Values from experiment

Experiment gives Po (cubic, Pm-3m, 1 atom) a unit-cell volume of 38.27 Å³. Experiment gives K2NiF6 (cubic, Fm-3m, 36 atoms per cell) a unit-cell volume of 533.4 Å³. Experiments find that BaTiO3 (ferroelectric tetragonal perovskite, P4mm, Z = 1, 300 K) has a unit-cell volume of 64.32 Å³. Experiments find that C5H9O2 (P-1, 32 atoms per cell, 90 K, diffraction) has a unit-cell volume of 271.6 Å³. Experiments find that NiSi2 (fluorite, Fm-3m, 12 atoms per cell) has a unit-cell volume of 156.6 Å³. Experiment gives MnCo2O4 (spinel, Fd-3m, 56 atoms per cell) a unit-cell volume of 565.2 Å³. Experiments find that Sr (β, hcp, P63/mmc, 2 atoms per cell, high-temperature phase, stable above 486 K) has a unit-cell volume of 111.8 Å³. Experiment gives BN (F-43m, 8 atoms per cell, diffraction) a unit-cell volume of 47.24 Å³. Experiment gives SiO2 (P41212, 12 atoms per cell, diffraction) a unit-cell volume of 170.5 Å³. Experiments find that B17H17S2 (P-1, 72 atoms per cell, 150 K, diffraction) has a unit-cell volume of 708.2 Å³. Experiments find that FeF3 (DO12, R-3c, hexagonal axes, 24 atoms per cell) has a unit-cell volume of 316.9 Å³. Experiments find that Cs3As5O9 (P31m, 17 atoms per cell, diffraction) has a unit-cell volume of 373.1 Å³.